Computed values

compound	space group	system	functional	result	measured
Ga4P2BiSb	P-4m2	-	PBEsol	lowest zone-center optical phonon frequency (negative if imaginary) 36.57 cm-1	-
rhombohedral ZnSiS3	R-3	-	HSE06	lowest zone-center optical phonon frequency (negative if imaginary) 73.74 cm-1	-
trigonal InB5P4As2	P3m1	-	r2SCAN	lowest zone-center optical phonon frequency (negative if imaginary) 33.51 cm-1	-
cubic Ba2AuP	Fm-3m	+1.5% equibiaxial strain in (111), other strain components zero	PBEsol	lowest zone-center optical phonon frequency (negative if imaginary) 57.80 cm-1	-
tetragonal TaF4	I4/mmm	under biaxial strain of -3% in the (001) plane	HSE06+D3(BJ)	lowest zone-center optical phonon frequency (negative if imaginary) 103.9 cm-1	-
TiIrCu	Cmcm	-	r2SCAN	lowest zone-center optical phonon frequency (negative if imaginary) 18.75 cm-1	-
tetragonal Pt2Pd3	I4/mmm	under biaxial strain of +1% in the (110) plane	HSE06	lowest zone-center optical phonon frequency (negative if imaginary) 58.70 cm-1	-
V4InGaC2	P-6m2	-	PET-OMat-S (machine-learned potential)	lowest zone-center optical phonon frequency (negative if imaginary) 81.57 cm-1	-
Li4CuBr5	R3m	-	PBEsol	lowest zone-center optical phonon frequency (negative if imaginary) 20.37 cm-1; orientationally averaged electronic relative permittivity ε_r,∞ 3.337; direction-averaged n(0) 1.827; refractive index difference n_e − n_o -0.073	-
Nb2MoZn	P4/mmm	-0.75% uniaxial strain along [110]	r2SCAN	lowest zone-center optical phonon frequency (negative if imaginary) 137.1 cm-1	-
orthorhombic V2Pt	Fmmm	same cell size and shape as V2Ni	PBEsol	lowest zone-center optical phonon frequency (negative if imaginary) 101.6 cm-1	-
hexagonal LiSrP	P-6m2	under biaxial strain of -2.4% in the (11-20) plane	CHGNet 0.3.0 (machine-learned potential)	lowest zone-center optical phonon frequency (negative if imaginary) 125.2 cm-1	-
wurtzite ZnTe	-	[0001]–[1-100] shear strain: +2.25%	PBEsol	lowest zone-center optical phonon frequency (negative if imaginary) 42.19 cm-1; mean κ_lat (T = 300 K) 17.08 W/(m·K); lattice thermal conductivity κ_⊥ (normal to c) at room temperature 17.08 W/(m·K); lattice contribution to the c-axis thermal conductivity at room temperature 17.09 W/(m·K); average κ_L at room temperature (isotopically pure) 17.70 W/(m·K)	unstrained ZnTe (F-43m): thermal conductivity = 18 W/(m K) (300 K)
HgHf2Ti	P4/mmm	-	r2SCAN	lowest zone-center optical phonon frequency (negative if imaginary) 73.01 cm-1	-
orthorhombic In4PBiSb2	Amm2	-	HSE06	lowest zone-center optical phonon frequency (negative if imaginary) 23.12 cm-1	-
orthorhombic Cd2AlNO2	Cmc2_1	-	r2SCAN	lowest zone-center optical phonon frequency (negative if imaginary) 72.61 cm-1	-
trigonal Ti3S4Se2	P3m1	same cell size and shape as Hf3S4Se2	r²SCAN+D3(BJ)	lowest zone-center optical phonon frequency (negative if imaginary) -42.87 cm-1	-
orthorhombic ScIr2AgB2	Cmmm	-	PBEsol	lowest zone-center optical phonon frequency (negative if imaginary) 13.86 cm-1	-
rhombohedral ZnSnF6	R-3	under biaxial strain of -1.5% in the (0001) plane	PBEsol	lowest zone-center optical phonon frequency (negative if imaginary) 113.0 cm-1; orientationally averaged electronic relative permittivity ε_r,∞ 2.423; direction-averaged n(0) 1.557; refractive index difference n_e − n_o 0.018	-
monoclinic ordered Sr2.5Ca0.5Ag2Zn	C2/m	at 4 GPa	PBEsol	lowest zone-center optical phonon frequency (negative if imaginary) 31.26 cm-1	-
orthorhombic BeCdZnSe3	Imm2	-	PBEsol	lowest zone-center optical phonon frequency (negative if imaginary) 45.78 cm-1; orientationally averaged electronic relative permittivity ε_r,∞ 7.168; direction-averaged n(0) 2.677	-
orthorhombic ZnTaPt2	Pmm2	-	PBEsol	lowest zone-center optical phonon frequency (negative if imaginary) 62.81 cm-1; λ 0.613; mean free path l_e of conduction electrons at room temperature 4.080 nm	-
monoclinic ordered Cs1.5Rb0.5AgP	Pm	-	r2SCAN	lowest zone-center optical phonon frequency (negative if imaginary) 40.45 cm-1	-
MgHg3SeTe3	R3m	-1.6% biaxial strain in the (0001) plane	PBEsol	lowest zone-center optical phonon frequency (negative if imaginary) 16.03 cm-1	-
monoclinic VTaGe4	C2/m	-	HSE12s	lowest zone-center optical phonon frequency (negative if imaginary) 133.6 cm-1	-
ferroelectric LiNbO3	-	under biaxial strain of -1% in the (11-20) plane	PET-OMat-S (machine-learned potential)	lowest zone-center optical phonon frequency (negative if imaginary) 126.8 cm-1	-
monoclinic N2S3O2	C2/c	at 8 GPa	r²SCAN+D3(BJ)	lowest zone-center optical phonon frequency (negative if imaginary) 65.22 cm-1	-
Pb2SiS4	Ama2	-	HSE06	lowest zone-center optical phonon frequency (negative if imaginary) 22.42 cm-1	-
triclinic WRu2	P-1	-	r2SCAN	lowest zone-center optical phonon frequency (negative if imaginary) 41.06 cm-1	-
GaAl2B2N5	R3m	-0.75% biaxial strain in the (0001) plane	PBEsol	lowest zone-center optical phonon frequency (negative if imaginary) 112.7 cm-1	-
tetragonal Pd2MgCu3	P4/mmm	-	PBEsol	lowest zone-center optical phonon frequency (negative if imaginary) 100.1 cm-1	-
cubic WSTe	F-43m	-	r2SCAN	lowest zone-center optical phonon frequency (negative if imaginary) -68.76 cm-1	-